Calculated properties

Calculations on TaGe (space group Pnma, no. 62) with DFT-r2SCAN yield a V/N of 16.6 Å³/atom. Calculations on WNi3 (space group P63/mmc) with DFT-PBEsol yield a V/N of 11.5 Å³/atom. Calculations on β′-As2Te3 (space group P21/m) with r²SCAN+rVV10 yield a V/N of 28.6 Å³/atom. In the lab, As2Te3 (C2/m) shows a volume of 28.45 Å³/atom (diffraction). Calculations on InZrSbO6 (space group P321, no. 150) with r²SCAN+rVV10 yield a V/N of 12.3 Å³/atom. Calculations on Sc4Ag3In (space group R-3m, no. 166) with DFT-r2SCAN yield a V/N of 20.6 Å³/atom. Calculations on Ni5GeO8 (space group C2/m, no. 12) with r²SCAN+U yield a V/N of 10.0 Å³/atom. Calculations on Mg3MnO4 (space group Pm-3m) with r²SCAN+U yield a V/N of 9.8 Å³/atom. With DFT-r2SCAN, we obtain for Pd8Ge (space group I4/mmm, no. 139) a V/N of 14.8 Å³/atom. With HSEsol, we obtain for BaZnS2 (space group Pnma, no. 62) a V/N of 24.1 Å³/atom. With BEEF-vdW, we obtain for V10MnCuSi4 (space group I-42m, no. 121) (at 5 GPa) a V/N of 12.4 Å³/atom. With DFT-r2SCAN, we obtain for B4N2AsP (space group Pm, no. 6) (at 3 GPa) a V/N of 9.0 Å³/atom. Calculations on Cu2HfP2 (space group P-3m1) with DFT-PBEsol yield a V/N of 14.8 Å³/atom. Calculations on LiMoCo2B8 (space group Amm2, no. 38) with DFT-r2SCAN yield a V/N of 8.0 Å³/atom. With optB86b-vdW, we obtain for Pb2SnC6N3H24I7Br2 (space group P1, no. 1) a V/N of 17.1 Å³/atom. With DFT-r2SCAN, we obtain for BaAgInSn2 (space group I4mm) a V/N of 28.7 Å³/atom. Calculations on SiSSe (space group C2/m) (-4.5% biaxial strain in the (001) plane) with rVV10 yield a V/N of 24.4 Å³/atom. Calculations on ScMnNiGe2 (space group I-4m2, no. 119) with DFT-r2SCAN yield a V/N of 15.8 Å³/atom. Calculations on La2TaNbN5 (space group Cmc2_1, no. 36) with DFT-r2SCAN yield a V/N of 14.0 Å³/atom. With DFT-r2SCAN, we obtain for MgO (space group P6_3/mmc, no. 194) a V/N of 9.3 Å³/atom. In experiments on MgO (Fm-3m), the volume is 9.31 Å³/atom (296 K, diffraction). Calculations on Li2UNb3N6 (space group C2/m, no. 12) with DFT-r2SCAN yield a V/N of 10.9 Å³/atom. With optB88-vdW, we obtain for Mg2Rh4GaSi (space group P4/mmm) a V/N of 14.1 Å³/atom. Calculations on Cu3Au-type La3In with DFT-r2SCAN yield a V/N of 32.8 Å³/atom. As measured, it has a volume of 32.88 Å³/atom (diffraction). Calculations on Pd2AsTe (space group P-6m2, no. 187) with DFT-r2SCAN yield a V/N of 19.6 Å³/atom. Calculations on Mn3FeHg2Al2 (space group Fmmm, no. 69) with DFT-HSE06 (remark: doubtful) yield a V/N of 16.7 Å³/atom.